| Crystal | Symmetry | Theory | V/N [Å³/atom] | lab value |
|---|---|---|---|---|
| wurtzite cadmium selenide | No. 186 | PBE | 30 | volume 28.05 Å³/atom (diffraction) |
| Mg3Pb3Cu4In4 | C2/m | PET-OMat-S (machine-learned potential) | 22 | - |